Computed values

Q: What does r2SCAN+U give for orthorhombic LiV2O5 (Pmn21, orthorhombic)?
A: The volume is 12 Å³/atom.
When LiV2O5 (Cmcm) is measured, the volume is 12.53 Å³/atom (diffraction).

Q: What does PET-OMat-S (machine-learned potential) give for orthorhombic RhPtGe2 (Pmn21, orthorhombic)?
A: The formation energy is -0.5 eV/atom.

Q: What does DFT (r2SCAN) give for trigonal Nb10Si6C (P-31m, trigonal)?
A: The shear modulus is 127 GPa, the Young's modulus is 318 GPa, the Poisson ratio is 0.25, the density is 7.08 g/cm³, the hydrostatic bulk modulus is 212 GPa and the universal anisotropy index is 0.07.

Q: What does hybrid DFT (HSE06) give for orthorhombic Ge3Si3C2 (Pmm2, orthorhombic) (at 1.5 GPa)?
A: The lowest optical phonon at the zone centre (negative if imaginary) is 92.13 cm⁻¹.

Task: estimate the DFT (r2SCAN) result for orthorhombic TiSn7O16 (Immm, orthorhombic).
Answer: thermal pressure at 300 K (a) 2.1 MPa/K, thermal pressure at 300 K (b) 2.3 MPa/K and thermal pressure at 300 K (c) 3.0 MPa/K

Q: What does DFT (r2SCAN) give for orthorhombic Y3MnC3 (Cmcm, orthorhombic)?
A: The electrons per atom (filled shells, Y 4d) is 1.9, the electrons per atom (filled shells, Mn 3d) is 5.7, the band centre from the Fermi level (filled shells, Mn 3d) is -2.83 eV, the electrons per atom (filled shells, C 2p) is 3.3 and the band centre from the Fermi level (filled shells, C 2p) is -2.76 eV.

Task: estimate the r2SCAN+rVV10 result for monoclinic FrSeO2Cl (P21/m, monoclinic).
Answer: electron mass (along a) 0.24 m_e, electron mass (along b) 3.7 m_e and electron mass (normal to the ab plane) 15 m_e

Q: What does DFT (r2SCAN) give for tetragonal Sc2MgAl (P4/mmm, tetragonal)?
A: The volume is 21 Å³/atom.

Q: What does DFT (r2SCAN) give for cubic TiFeNiZn (F-43m, cubic)?
A: The wavelength (dip in reflectance) is 670 nm and the reflectance (dip in reflectance) is 49 %.

Q: What does DFT (r2SCAN) give for cubic Rb2LiCuCl6 (Fm-3m, cubic)?
A: The field gradient Vzz (Rb) is -0.011 ×10²¹ V/m², the field gradient's asymmetry (Rb) is 0.00, the quadrupole coupling size (Rb) is 0.036 MHz, the highest NQR line (Rb) is 0.018 MHz, the field gradient Vzz (Li) is 0.00 ×10²¹ V/m² and the field gradient Vzz (Cu) is 0.104 ×10²¹ V/m².

Task: estimate the rVV10 result for rhombohedral BiTlSe3 (R3m, rhombohedral).
Answer: elastic constant C11 62.72 GPa, elastic constant C12 39.20 GPa, elastic constant C13 28.39 GPa, elastic constant C33 42.94 GPa and elastic constant C44 0.21 GPa

Task: estimate the PET-MAD-S 1.6+D3(BJ) (machine-learned potential) result for rhombohedral MgHgS2 (R-3m, rhombohedral).
Answer: volume 24 Å³/atom

Q: What does r2SCAN+rVV10 give for I41/amd Mg2NF(001) on Fm-3m NaI(100)?
A: The work of separation is 0.32 J/m², the shortest distance across is 2.34 Å and the interface dipole is -0.12 eV.

Task: estimate the r2SCAN+rVV10 result for monoclinic C2H8AuClN4S2 (C2/c, monoclinic).
Answer: electron density of states mass 4.3 m_e, effective density of conduction states at 300 K 2.2e+20 per cm³, distance to the next conduction band 0.17 eV, hole mass 1.0 m_e, hole density of states mass 2.4 m_e and effective density of valence states at 300 K 9.2e+19 per cm³

Task: estimate the r2SCAN+rVV10 result for triclinic C16H6F10N2 (P-1, triclinic).
Answer: bulk over shear modulus 2.39, longitudinal sound speed 3.40 km/s, transverse sound speed 1.76 km/s, mean sound speed 1.97 km/s, Debye temperature 269 K and minimum lattice thermal conductivity 0.81 W/(m K)

Q: What does DFT (r2SCAN) give for rhombohedral SrNiZn2 (R-3m, rhombohedral)?
A: The field gradient Vzz (Sr) is -6.15 ×10²¹ V/m², the field gradient's asymmetry (Sr) is 0.00, the quadrupole coupling size (Sr) is 45.4 MHz, the highest NQR line (Sr) is 7.56 MHz, the field gradient Vzz (Ni) is 2.01 ×10²¹ V/m² and the field gradient's asymmetry (Ni) is 0.00.